DFT results

r²SCAN+rVV10 gives Rb2TiSe3 [Cmcm] a volume of 31 Å^3/atom.

r²SCAN+U predicts that Cu2MgO8V2 [P2_1/c] has a volume of 12 Å^3/atom. Experiment gives Cu2MgO8V2 (P21/c) a volume of 11.92 Å³/atom (diffraction).

TM gives KPSSe2 [Immm] a volume of 27 Å^3/atom.

WC predicts that CsF6LiZr [P312] has a volume of 19 Å^3/atom.

HSE06+D3 gives ordered W0.25Mo0.75S2 [R3m] a volume of 17 Å^3/atom.

WC predicts that calcium dioxide [C2/c] has a volume of 12 Å^3/atom.

r²SCAN predicts that ordered Mg0.5Zn0.5O [P6_3mc] (at 3 GPa) has a volume of 12 Å^3/atom.

r²SCAN predicts that CuNiY2 [P2_1/m] has a volume of 21 Å^3/atom.